Calculated properties

At the LAK level, AgAuI2 [I4/mcm] shows a calculated energy band gap of 0.00 eV.
At the HSE06 with spin-orbit coupling level, GaGe3HTe4 [P3m1] shows an Eg^dir − Eg (HSE06+SOC) of 0.49 eV and a valley splitting at the valence band maximum (HSE06) of 0.000 meV.
According to r²SCAN+rVV10, Cs2P2Sn [C2/c] has a calculated energy band gap of 1.59 eV.
According to r²SCAN+U, Cl2Fe2O [I4/mmm] has an average volume per atom of 18.7 A^3/atom.
According to r²SCAN+U, CaFeO3 (calcium ferrate(IV)) [R-3c] has a heat of formation of -2.22 eV per atom.
At the LDA level, AsFeNb [F-43m] shows an average volume per atom of 14.6 A^3/atom.
According to r²SCAN, Rb2Pt3Tl5 [R-3m] has a theoretical density of 10.10 g/cm^3, a decomposition energy (negative if stable) of -17 meV per atom, an energy of cohesion of 3.13 eV per atom and a density of states at the Fermi level of 0.30 per eV per atom.
At the GW (G₀W₀@LDA) level, Rb2PtC2 [P-3m1] (on the lattice of Cs2PtC2) shows a calculated energy band gap of 1.39 eV.
According to r²SCAN, Bi4O13Re2 [P1] has a high-frequency relative permittivity of 4.77.
According to r²SCAN+U, In2CrVO6 [R3] has a calculated minimum vertical gap between the valence and conduction bands of 1.50 eV.
According to r²SCAN+rVV10, K2NiF4-type barium orthoplumbate has a magnetic moment of 0.00 μB/atom.
At the PET-OMAD-S (machine-learned potential) level, rock-salt lead selenide [Fm-3m] (at 2 GPa) shows an average volume per atom of 27.4 A^3/atom. When PbSe (Fm-3m) at ambient pressure is measured, the volume is 28.45 Å³/atom (120 K, diffraction).
At the HSE level, AuCuI2 [P3121] shows a calculated energy band gap of 3.08 eV.
According to r²SCAN, Hf2LiMo [Fm-3m] has a theoretical density of 10.64 g/cm^3, a decomposition energy (negative if stable) of 143 meV per atom, an energy of cohesion of 4.90 eV per atom and a density of states at the Fermi level of 0.63 per eV per atom.
According to GGA-PBEsol, Cu replacing Mn in MnS (manganese sulfide) [R-3m] (1 in 14) has a cell parameter a of 3.555 angstrom, a c of 8.608 angstrom, an average nearest-neighbor distance at the 6-coordinate dopant site of 2.469 angstrom and a lattice volume change on a per-atom basis of -1.384 %.
According to r²SCAN, AuLi2Na [Fm-3m] has a magnetic moment of 0.00 μB/atom.